Computed values

Q: What does DFT (PBEsol) give for hexagonal CdS (remark: without LO-TO splitting)?
A: The ω_max(Γ) is 296 cm⁻¹.
In the lab, CdS (F-43m) shows a highest zone-centre phonon of 246 cm⁻¹ (film, 4.1 nm, 100 K, in situ resonant Raman).

Q: What does DFT (PBE) give for cubic CrMn (Pm-3m, No. 221)?
A: The bulk modulus B0 is 243 GPa.